Computed values

evGW0 from r2SCAN predicts that TiSn2O4 (P42/mbc) has a smallest direct gap from eigenvalue self-consistent GW0 of 2.72 eV. Experimentally, TiSn2O4 (P42/mbc) has an optical gap of 1.5 eV (roughly, the onset of the photovoltage, at an unstated temperature, by surface photovoltage spectroscopy, on a powder).